We ran r²SCAN on Ca3Ni4Al2 in C2/m and found that its plasma frequency is 4.01 eV, its rms Fermi velocity is 4.52 ×10⁵ m/s, its resistivity times mean free path is 15.0 ×10⁻¹⁶ Ω m², its lowest plasma frequency is 2.29 eV, its highest plasma frequency is 5.50 eV and its resistivity times mean free path along best axis is 8.92 ×10⁻¹⁶ Ω m².
When Cu(BF4)F in C2/c is calculated with HSE06, the sizes of the largest moments within atomic spheres (Cu) is 0.82 μB.
When BaAu2SnSeS3 in P1 is calculated with r²SCAN and r²SCAN+rVV10 (remark: signs depend on the cell's orientation), the Pockels coefficient (r22) is 3.62 pm/V, the Pockels coefficient (r13) is -2.40 pm/V, the Pockels coefficient (r11) is 2.28 pm/V, the Pockels coefficient (r43) is -2.03 pm/V, the Pockels coefficient (r23) is 1.87 pm/V and the Pockels coefficient (r32) is -1.61 pm/V.
When TiB2(10-12) on a NiO(100) substrate is calculated with r²SCAN+rVV10 (remark: this method failed a lab check: work of separation), the work of separation is 3.10 J/m².
When Sc2Zr in C2/c is calculated with r²SCAN, the electrons per atom (filled shells, Sc 3d) is 1.8, the band centre from the Fermi level (filled shells, Sc 3d) is -0.98 eV, the electrons per atom (filled shells, Zr 4d) is 3.3 and the band centre from the Fermi level (filled shells, Zr 4d) is -1.10 eV.
We ran r²SCAN on N migration by the vacancy mechanism in BeO (wurtzite, on O's site, paired with a vacancy of O, charge -1) (remark: At the highest saddle the closed shell isn't the lowest electronic state; this method missed its lab check) and found that its migration barrier (within the (0 0 1) plane) is 5.31 eV.
We ran r²SCAN on BaAu5Si2 in Pnma and found that its nearest neighbours (Au–Si) is 2.42 Å and its nearest neighbours (Ba–Au) is 3.44 Å.
We ran r²SCAN on Ti3Fe2Ag in P4/mmm and found that its largest spin moment within a sphere is 1.70 μB.
We ran r²SCAN on Rh7Sb in Fm-3m and found that its interband ε2 (0.5 eV) is 146, its interband ε2 (0.75 eV) is 101, its interband ε2 (1 eV) is 68, its interband ε2 (1.25 eV) is 50, its interband ε2 (1.5 eV) is 42 and its interband ε2 (2 eV) is 30.
When 24R-silicon carbide is calculated with r²SCAN, the electron-phonon coupling λ with 0.05 holes per atom in r2SCAN is 0.28, the logarithmic mean energy of the phonons that couple with 0.05 holes per atom in r2SCAN is 60.0 meV, the superconducting temperature by anisotropic theory with 0.05 holes per atom in r2SCAN is 0.1 K and the superconducting temperature with 0.05 holes per atom in r2SCAN is 0.1 K. Measurements on SiC (phase not stated) find a superconducting temperature of 1.4 K (B-doped).
We ran r²SCAN on Hf2NbZn2 in C2/m and found that its calculated band gap with spin-orbit coupling is 0.00 eV.
We ran r²SCAN on gallium tantalate (GaTaO4) in Pnc2 (calculated at 600 K) and found that its frequency below which heat is carried (50%) is 71 cm-1 and its frequency below which heat is carried (90%) is 324 cm-1.
We ran r²SCAN0 on chalcopyrite silver indium selenide in I-42d and found that its volume is 27.8 Å³ per atom. As measured, it has a volume of 27.27 Å³/atom (diffraction).
We ran r²SCAN on the point defect P_i in Ruddlesden–Popper Sr4Ti3O10 and found that its change of the cell's net moment with one P atom added is 1 μB.
We ran HSE06 on Ag5CuCl8 in I-4 and found that its calculated band gap is 0.00 eV.
When bcc beryllium is calculated with r²SCAN, the shear modulus is 87.5 GPa, the Young's modulus is 215 GPa, the Poisson ratio is 0.23, the density is 1.92 g/cm³, the hydrostatic bulk modulus is 134 GPa and the universal anisotropy index is 8.9. Measurements on Be (Im-3m) find a density of 1.806 g/cm³ (bcc, 1523 K). Measurements on Be (P63/mmc) find a Young's modulus of 300 GPa (bulk) and a Poisson's ratio of 0.032 (polycrystal, 295 K). Measurements on Be (hcp, P63/mmc) find a shear modulus of 143 GPa. Measurements on Be (phase not stated) find a bulk modulus of 115.4 GPa (single crystal, 100 K, Reuss value from measured single-crystal elastic constants).